Calculated properties

We ran r²SCAN on Ca2Mg(PO4)2·2H2O [P-1, no. 2] (at 300 K) and found that its phonon frequency at 50% of cumulative κ_lat (grain size 100 nm) is 97 cm^-1 and its phonon frequency at 90% of cumulative κ_lat (grain size 100 nm) is 232 cm^-1.
When cesium uranium oxide (Cs2U2O7) [C2/m, no. 12] (+2.25% biaxial strain in the (001) plane) is calculated with r²SCAN, the atomic volume is 20.3 Å3/atom.
When tin lead titanium oxide (SnPbTi2O6) [I4mm, no. 107] is calculated with r²SCAN (remark: doubtful: two programs disagree under PBEsol), the lattice parameter c is 9.155 Å.
We ran r2SCAN+rVV10 on cesium gold uranium selenide (CsAuUSe3) [Cmcm, no. 63] and found that its theoretical density is 7.52 g cm⁻³, its decomposition energy ΔEd (compound minus competing phases) is -31 meV atom⁻¹ and its cohesive energy Ec is 4.38 eV per atom.
When VOF2 [P1, no. 1] is calculated with r2SCAN+U, the K0 is 30 GPa.
When CaFeP2O7 [P-1] is calculated with r2SCAN+U, the per-atom electron population of the occupied Fe(3d) states is 6.2, the occupied Fe 3d band centre relative to the VBM is -3.28 eV, the per-atom electron population of the occupied P(3p) states is 1.1, the occupied P 3p band centre relative to the VBM is -6.99 eV, the per-atom electron population of the occupied O(2p) states is 5.1 and the occupied O 2p band centre relative to the VBM is -4.63 eV.
We ran r²SCAN on the Zr-Pt-Cu compound ZrPt2Cu2 [C2/m, no. 12] and found that its wavelength of the reflectance dip is 400 nm and its reflectivity at the bottom of the spectral dip is 47 %.
We ran PBEsol on Al4Fe3MnY2C2 [Fmmm, no. 69] and found that its frequency of the lowest Γ-point optical mode (negative values denote imaginary frequencies) is 80.31 cm^-1.
When lanthanum iridium phosphide (La2Ir5P2) [P4/mmm, no. 123] is calculated with r²SCAN, the main component Vzz of the EFG tensor at P is 5.58 ×10²¹ V/m² and the electric field gradient asymmetry η at the phosphorus nucleus is 0.00.
We ran r²SCAN on Bi4Ir6O19 [I23] and found that its average phonon frequency is 338 cm^-1, its Debye temperature from the mean phonon frequency is 648 K, its largest gap in the phonon spectrum is 127 cm^-1, its ZPE is 62.8 meV atom⁻¹ and its specific heat cv at 298 K is 0.245 J/g·K.
When strontium hafnium fluoride (SrHfF6) [Fm-3m, no. 225] (started as Fm-3m) is calculated with LDA, the calculated energy gap is 7.05 eV.
When TiNiRh2 [P4/mmm] is calculated with r²SCAN, the formation enthalpy is -0.61 eV per atom.
We ran HSE06+D3 on N [Immm] and found that its atomic volume is 21.3 Å3/atom.
When platinum aluminum chromium selenide (PtAlCrSe4) [P21/m, no. 11] is calculated with r2SCAN+rVV10, the atomic volume is 22.9 Å3/atom.
We ran r²SCAN on scandium cobalt ruthenium boride (Sc2CoRu5B2) [P4/mbm, no. 127] and found that its absolute value of eQV_zz/h at the cobalt nucleus is 8.48 MHz, its highest Co NQR frequency is 1.82 MHz, its main component Vzz of the EFG tensor at B is 0.16 ×10²¹ V/m², its electric field gradient asymmetry η at the boron nucleus is 0.38, its absolute value of eQV_zz/h at the boron nucleus is 0.153 MHz and its highest B NQR frequency is 0.078 MHz.
We ran HSE06 on the Mg-Y-Lu-In compound Mg2YLu2In [P3m1, no. 156] and found that its K0 is 52 GPa.
We ran CAM-B3LYP on Rb2K2SeS [Pmn21] (+1% biaxial strain in the (010) plane, other dimensions held) and found that its calculated minimum direct band gap is 5.636 eV.
When lanthanum copper iodide (La2Cu2I) [P-6m2, no. 187] is calculated with r2SCAN+rVV10, the main component Vzz of the EFG tensor at La is -0.17 ×10²¹ V/m², the electric field gradient asymmetry η at the lanthanum nucleus is 0.00, the absolute value of eQV_zz/h at the lanthanum nucleus is 0.840 MHz, the highest La NQR frequency is 0.180 MHz, the main component Vzz of the EFG tensor at I is 8.17 ×10²¹ V/m² and the electric field gradient asymmetry η at the iodine nucleus is 0.00.
When the La-Mg-Zn compound LaMg4Zn2 [Cmmm, no. 65] is calculated with r²SCAN, the second-order elastic constant C11 is 57.1 GPa, the second-order elastic constant C12 is 50.7 GPa, the second-order elastic constant C13 is 42.3 GPa, the second-order elastic constant C22 is 56.0 GPa, the second-order elastic constant C23 is 33.2 GPa and the second-order elastic constant C33 is 74.2 GPa.
When yttrium scandium selenide (Y3ScSe4) [Cmmm, no. 65] is calculated with r²SCAN, the worst-axis ρ0λ is 11.6 ×10⁻¹⁶ Ω m².
When a selenium antisite on the cadmium site in cadmium zinc selenide (CdZn7Se8) [F-43m, no. 216] is calculated with r2SCAN with HSE06 band edges (remark: further charges may be stable), the ZPL energy for electron capture by the +1 charge state is 1.46 eV, the reorganisation energy λ for electron capture by a centre of charge +1 is 0.42 eV, the ⟨ħω⟩ (e⁻ capture, initial q = +1) is 22 meV, the Huang–Rhys factor (lower bound) for electron capture in the +1 charge state is 18.9, the classical NMP barrier (e⁻ capture, initial charge state +1) is 0.65 eV and the Eem (radiative e⁻ capture, initial charge +1) is 1.04 eV.
When PbO (P4/nmm) is measured, the smallest direct gap is 2.84 eV (300 K, optical absorption). We ran HSE06 on β-PbO [Pbcm] and found that its calculated smallest direct band-gap energy Eg,dir is 3.26 eV.
When C7H5P [Pc] is calculated with HSE06+D3, the calculated energy gap is 3.80 eV.
When cesium manganese hydride (CsMnH3) [P63/mmc, no. 194] is calculated with r²SCAN (remark: With all its spins parallel, the crystal lies 64 meV per spin above this order in r2SCAN, which is far less than in the model. So its spins don't follow the model, and none of these values can be relied on), the TMF is 736 K and the Weiss temperature is -749 K.
When UNi2P2 [I4/mmm] is calculated with r²SCAN, the ε1 at 633 nm is -2.3 and the imaginary part of the relative permittivity at 633 nm is 20.
When the Ba-Au-Sn compound BaAu11Sn [C2/m, no. 12] is calculated with r²SCAN, the ⟨q_Bader⟩(Ba) is 1.41 e, the ⟨q_Bader⟩(Au) is -0.21 e and the ⟨q_Bader⟩(Sn) is 0.86 e.
We ran r²SCAN on the Y-Sc-Pd compound YSc4Pd5 [P4/mmm, no. 123] and found that its average atomic basin volume of yttrium from Bader analysis is 15.7 Å^3, its average atomic basin volume of scandium from Bader analysis is 10.9 Å^3 and its average atomic basin volume of palladium from Bader analysis is 25.2 Å^3.
When the Ca-Cu-Al compound CaCu2Al [R-3m, no. 166] is calculated with r2SCAN+D4, the DOS within ~0.2 eV of EF is 0.406 states/eV per atom and the mean carrier speed at the Fermi energy is 7.785 10⁵ m/s.
We ran r²SCAN on YInSe3 [P21/m] and found that its frequency of the lowest Γ-point optical mode (negative values denote imaginary frequencies) is 23.69 cm^-1, its average high-frequency dielectric constant is 5.845 and its direction-averaged n(0) is 2.418.
We ran LDA on Ca2NI [P63/mmc] and found that its calculated minimum direct band gap is 2.394 eV.
We ran r2SCAN shifted to the HSE06 gap on BaPr2PdO5 [P4/mbm] (remark: 4f levels left out) and found that its E_onset (direct absorption, α = 1/μm) is 4.21 eV, its calculated onset energy in excess of the band gap Eg is 0.09 eV, its E_onset (direct absorption, α = 10/μm) is 4.41 eV, its absorption coefficient at 589 nm from direct transitions is 0.00 per μm and its ideal solar cell efficiency for a 0.5 μm thick absorber with direct absorption only is 0.0 %.
We ran r2SCAN+rVV10 on hafnium tin platinum sulfide (Hf2SnPtS8) [P3m1, no. 156] and found that its frequency of the lowest Γ-point optical mode (negative values denote imaginary frequencies) is 17.07 cm^-1.